Simulation summary

CuMnO₄V (Cmcm) by r²SCAN+U -> vibrational entropy (50 K) 18.2 J/(mol K), vibrational entropy (100 K) 51.1 J/(mol K), vibrational entropy (200 K) 114.8 J/(mol K), vibrational entropy (298 K) 165.2 J/(mol K), vibrational entropy (600 K) 270.9 J/(mol K), vibrational entropy (1000 K) 356.3 J/(mol K)
AlMnTa (Imma) by r²SCAN -> energy above hull 0.0 meV/atom, cohesive energy 5.24 eV/atom, states at Fermi level 0.25 per eV per atom, unenhanced Sommerfeld coefficient 1.74 mJ/(mol K²), density 9.72 g/cm³, formation energy with spin-orbit coupling -0.315 eV/atom
Au₂PdY (Pmmn) by r²SCAN -> energy above hull 3 meV/atom, cohesive energy 4.58 eV/atom, states at Fermi level 0.34 per eV per atom, unenhanced Sommerfeld coefficient 3.20 mJ/(mol K²), density 13 g/cm³, formation energy with spin-orbit coupling -0.824 eV/atom
Zn4P6N12S (I-43m) by r²SCAN -> vibrational entropy (50 K) 12 J/(mol K), vibrational entropy (100 K) 62 J/(mol K), vibrational entropy (200 K) 186 J/(mol K), vibrational entropy (298 K) 304 J/(mol K), vibrational entropy (600 K) 596 J/(mol K), vibrational entropy (1000 K) 858 J/(mol K)
C8H10FeO4 (P-1) by r²SCAN+rVV10 -> vibrational entropy (50 K) 23 J/(mol K), vibrational entropy (100 K) 64 J/(mol K), vibrational entropy (200 K) 145 J/(mol K), vibrational entropy (298 K) 214 J/(mol K), vibrational entropy (600 K) 407 J/(mol K), vibrational entropy (1000 K) 610 J/(mol K)
AgAlCu₂ (P6̄m2) by PBEsol -> lowest optical phonon at the zone centre (negative if imaginary) 73.56 cm⁻¹, mean linear thermal expansion coefficient at 300 K 16.41 10⁻⁶/K, thermal expansion coefficient across the c axis at 300 K 16.99 10⁻⁶/K, thermal expansion coefficient along the c axis at 300 K 15.23 10⁻⁶/K, mean Grüneisen parameter at 300 K 2.264, heat capacity at constant pressure at 300 K 97.28 J/(mol K)
AgBa₂Cu (Pmc2₁) by r²SCAN -> energy above hull 42 meV/atom, cohesive energy 2.82 eV/atom, states at Fermi level 0.62 per eV per atom, unenhanced Sommerfeld coefficient 5.84 mJ/(mol K²), density 5.42 g/cm³
Ta₇Te₁₂ (C2/m) by r²SCAN+rVV10 -> energy above hull 66 meV/atom, cohesive energy 5.01 eV/atom, states at Fermi level 0.43 per eV per atom, unenhanced Sommerfeld coefficient 19.4 mJ/(mol K²), density 9.39 g/cm³, formation energy with spin-orbit coupling -0.350 eV/atom
Pd3AgZn4 (Pmmm) by r²SCAN -> energy above hull 27 meV/atom, cohesive energy 3.07 eV/atom, states at Fermi level 0.29 per eV per atom, unenhanced Sommerfeld coefficient 5.44 mJ/(mol K²), density 10 g/cm³
Ba2Au3SnSb4 (P-4m2) by r²SCAN+rVV10 -> energy above hull 87 meV/atom, cohesive energy 3.64 eV/atom, states at Fermi level 0.26 per eV per atom, unenhanced Sommerfeld coefficient 6.2 mJ/(mol K²), density 8.78 g/cm³, formation energy with spin-orbit coupling -0.586 eV/atom
Al₃GeLa₂Zn₄ (P4̄m2) by r²SCAN -> energy above hull 61 meV/atom, cohesive energy 3.31 eV/atom, states at Fermi level 0.29 per eV per atom, unenhanced Sommerfeld coefficient 6.8 mJ/(mol K²), density 5.78 g/cm³
Fe3Pb2 (R-3m), on the lattice of Fe3Sn2 by PBEsol+DMFT -> electronic heat capacity coefficient γ 125.15 mJ/(mol K²)
ordered GaP₀.₂₅As₀.₇₅ (P4̄m2) by r²SCAN -> lowest optical phonon at the zone centre (negative if imaginary) 72.56 cm⁻¹, mean linear thermal expansion coefficient at 300 K 5.885 10⁻⁶/K, mean Grüneisen parameter at 300 K 0.789, heat capacity at constant pressure at 300 K 45.86 J/(mol K), entropy at 298.15 K 60.74 J/(mol K)
AgMg₂Pd (P4/mmm) by PBEsol -> lowest optical phonon at the zone centre (negative if imaginary) 101.5 cm⁻¹, mean linear thermal expansion coefficient at 300 K 17.96 10⁻⁶/K, mean Grüneisen parameter at 300 K 1.954, heat capacity at constant pressure at 300 K 97.52 J/(mol K), entropy at 298.15 K 141.48 J/(mol K)
C15 CaNi2 (Fd-3m) by PBEsol+DMFT -> electronic heat capacity coefficient γ 11.190 mJ/(mol K²) [lab value: Sommerfeld coefficient = 18 mJ/(mol K²) (by relaxation calorimetry, on a single crystal)]
Al₃Ge₂La₃Ru (P6̄2m) by r²SCAN -> energy above hull 72 meV/atom, cohesive energy 4.83 eV/atom, states at Fermi level 0.45 per eV per atom, unenhanced Sommerfeld coefficient 9.63 mJ/(mol K²), density 6.08 g/cm³
NiCuZn2 (P4/mmm) by r²SCAN -> energy above hull 9 meV/atom, cohesive energy 3.05 eV/atom, states at Fermi level 0.40 per eV per atom, unenhanced Sommerfeld coefficient 3.76 mJ/(mol K²), density 8.73 g/cm³
Ba2Au3Zn4In (P-4m2) by r²SCAN -> energy above hull 36 meV/atom, cohesive energy 2.76 eV/atom, states at Fermi level 0.51 per eV per atom, unenhanced Sommerfeld coefficient 11.9 mJ/(mol K²), density 8.89 g/cm³, formation energy with spin-orbit coupling -0.506 eV/atom
scheelite-type BaMoO₄ (I4₁/a) by r²SCAN -> isochoric heat capacity (50 K) 33.0 J/(mol K), isochoric heat capacity (100 K) 66.0 J/(mol K), isochoric heat capacity (200 K) 98.4 J/(mol K), isochoric heat capacity (298 K) 115.8 J/(mol K), isochoric heat capacity (600 K) 137.4 J/(mol K), isochoric heat capacity (1000 K) 144.6 J/(mol K) [lab value: heat capacity = 114.7 J/(mol K) (298 K)]
Co₂Ga₄Rh (I4/mmm) by r²SCAN -> energy above hull 64 meV/atom, cohesive energy 4.05 eV/atom, states at Fermi level 0.37 per eV per atom, unenhanced Sommerfeld coefficient 6.02 mJ/(mol K²), density 8.58 g/cm³
Ba5RhAu2O (Cmc21) by r²SCAN -> energy above hull 36 meV/atom, cohesive energy 3.82 eV/atom, states at Fermi level 0.55 per eV per atom, unenhanced Sommerfeld coefficient 11.70 mJ/(mol K²), density 6.49 g/cm³, formation energy with spin-orbit coupling -0.996 eV/atom
Ir₃MnZn₂ (Cmmm) by r²SCAN -> energy above hull 25 meV/atom, cohesive energy 4.88 eV/atom, states at Fermi level 0.53 per eV per atom, unenhanced Sommerfeld coefficient 7.50 mJ/(mol K²), density 15.6 g/cm³, formation energy with spin-orbit coupling -0.276 eV/atom
CrO₆SbTi (P2/c) by a learned potential, harmonic, at constant volume, on a structure that the potential relaxed and DFT didn't -> harmonic heat capacity at 298 K by a learned potential 157.5 J/(mol K)
1T-NbSe₂ by PBEsol+DMFT -> electronic heat capacity coefficient γ 4.701 mJ/(mol K²) [lab value: NbSe2 (P63/mmc): Sommerfeld coefficient = 20.49 mJ/(mol K²)]